Compound; Space group; System; measured; Method; Remark; Result
CuCoF6; P21/c, No. 14; -; -; r2SCAN meta-GGA; -; volume per atom 11.5 Å³/atom
CaMgNi (11-20); P-62m, No. 189; different cut, spin-unpolarized; -; r2SCAN meta-GGA; -; surface energy σ 0.93 J/m²
Cs3Ca2MgBi3; Pmmn, No. 59; -; -; r²SCAN+rVV10; -; "mass density 4.96 g/cm^3; formation energy with respect to competing phases 3 meV per atom; atomisation energy per atom 2.63 eV per atom"
GdLuSc2Al4; Pmmm; -; -; r2SCAN meta-GGA; -; magnetization M 0.90 μB/atom
hcp Os; -; -; -; PBE+rVV10L; -; lowest optical-branch frequency at the BZ center (negative for an imaginary mode) 163.2 cm⁻¹
ScRu; Pm-3m, No. 221; lattice parameters set to TiRu values; -; DFT (PBEsol); -; bulk modulus B_0 246 GPa
calcite-type InBO3; -; -; volume = 10.36 Å³/atom (296 K, diffraction); B3LYP; -; volume per atom 10.8 Å³/atom
SrLaNi3As3O; P4/nmm, No. 129; -; -; DFT (PBEsol); -; heat of formation -1.24 eV per atom
In2Ga3AlSb6; P3m1; -; -; PET-OMAD-S+D3(BJ) (machine-learned potential); -; lowest optical-branch frequency at the BZ center (negative for an imaginary mode) 24.23 cm⁻¹
rocksalt KF; -; -; Poisson's ratio = 0.28, longitudinal speed of sound = 4.63 km/s (NaCl structure, polycrystal, derived from elastic constants and density, VRH average), transverse speed of sound = 2.549 km/s (rock salt, 300 K, Hill average of single-crystal constants, ultrasonic pulse), Debye temperature = 335.9 K (from elastic constants, ultrasonic elastic constants at low temperature); DFT (PBE); -; "Poisson's ratio ν_H in the Hill approximation 0.261; longitudinal sound velocity v_l (polycrystalline) 4.634 km s⁻¹; v_t (polycrystal) 2.636 km s⁻¹; Debye characteristic temperature from elastic data 321.8 K"
Be2TeSe; P-4m2, No. 115; -; -; vdW-DF-cx; -; heat of formation -0.56 eV per atom
IrCuIn2; P4/mmm, No. 123; -; -; DFT (PBE); doubtful: it includes the strain energy of another functional's geometry; heat of formation 0.10 eV per atom
PtPdGeSi; P21/m, No. 11; -; -; SevenNet-0 (machine-learned potential); -; lowest optical-branch frequency at the BZ center (negative for an imaginary mode) 42.00 cm⁻¹
MoPI; P-6m2, No. 187; at 1 gigapascals; -; rev-vdW-DF2; -; computed band gap 0.00 eV
tetragonal PbTiO3; P4mm; -2.4% biaxial strain in the (001) plane; -; GW (G₀W₀@PBE); -; computed band gap 3.66 eV
cubic CdTe; -; at 4 gigapascals; CdTe (zincblende, F-43m) at ambient pressure: electron mass = 0.11 m_e (300 K); DFT (PBEsol); -; m_e* 0.07 m_e
Ti7F27; C2, No. 5; -; -; r²SCAN+U; -; "mass density 2.07 g/cm^3; formation energy with respect to competing phases 25 meV per atom"
LaPt2CdIn; I-4m2, No. 119; -; -; r2SCAN meta-GGA; -; volume per atom 22.3 Å³/atom
Ge7Si5; P1, No. 1; As on the Ge site (next to 3 Ge and 1 Si), 1 in every 21 substituted; -; GFN1-xTB (tight binding); -; "computed largest gap near E_F 0.287 eV; computed gap between the highest occupied and lowest unoccupied levels 0.000 eV"
Pt/Re/Os(0001) (ε = −1%, T = 170 °C); -; -; -; VASP (RPBE); -; "d-band centre position E_d -2.76 eV; energy of the most favorable exchange with the second layer 1.05 eV; adsorption energy (ΔE_ads) for CO -0.963 eV; metal–CO stretching wavenumber at the top site 451 cm⁻¹; C–O stretching wavenumber of CO adsorbed at a top site 2069 cm⁻¹"
Li4SnS4; Fmm2, No. 42; -; Li4SnS4 (orthorhombic, Pnma): band gap = 3.54 eV; DFT (PBEsol); -; computed min. direct gap 2.40 eV
B1 CaS; -; -1.2% strain applied along the [001] axis; -; GLLB-SC; doubtful; m_e* 0.43 m_e
SnSSe; Cm, No. 8; two-dimensional crystal, 1-layer slab; -; PET-MAD-S 1.6+D3(BJ) (machine-learned potential); -; cleavage energy 0.29 J/m²
monoclinic Ga2Se3; -; -; volume = 24.56 Å³/atom (diffraction); r²SCAN+D4; -; volume per atom 24.7 Å³/atom
Li2RhAl; F-43m, No. 216; lattice parameters set to Li2RhGa values; -; DFT (PBEsol); -; "DOS within ~0.2 eV of E_F 0.325 states/eV per atom; average electron speed at the Fermi level 7.908 10⁵ m/s"
TiMo2; I4/mmm; -; -; PET-MAD-S 1.6 (machine-learned potential); without LO-TO splitting; ω_max(Γ) 262 cm⁻¹
KTlAl2O4; R-3, No. 148; -; -; r2SCAN meta-GGA; -; formation energy with respect to competing phases 2 meV per atom
BeF2; P1, No. 1; -; -; Slack's formula on r²SCAN+rVV10's elastic constants; -; Slack-model lattice thermal conductivity κ_L at 300 K 2.5 W/m-K
CoBe2; Cmcm, No. 63; ISPIN = 1; -; r2SCAN meta-GGA; -; heat of formation -0.19 eV per atom
4H polytype of SiC containing 10^17.8 Al dopant atoms/cm³ after 2000 °C growth in a 10^−1 bar hydrogen ambient with anion share 0.5 followed by annealing at 1200 °C; -; -; -; VASP (PBEsol); hydrogen from H2 or its compound with the anion, whichever gives it the lower chemical potential; "log₁₀ of the free-hole density n_h in cm⁻³ 17.31; log10 of the compensating charge concentration in cm⁻³ 14.75; supersaturation expressed as a chemical potential difference -1.65 eV"
NaIrO3; Imma, No. 74; -; -; r2SCAN meta-GGA; -; "mass density 8.04 g/cm^3; atomisation energy per atom 4.46 eV per atom; D(E_F) 0.391 per eV per atom"
Cd2SSe; R3m, No. 160; -; -; MACE-MPA-0 (machine-learned potential); -; lowest optical-branch frequency at the BZ center (negative for an imaginary mode) 35.72 cm⁻¹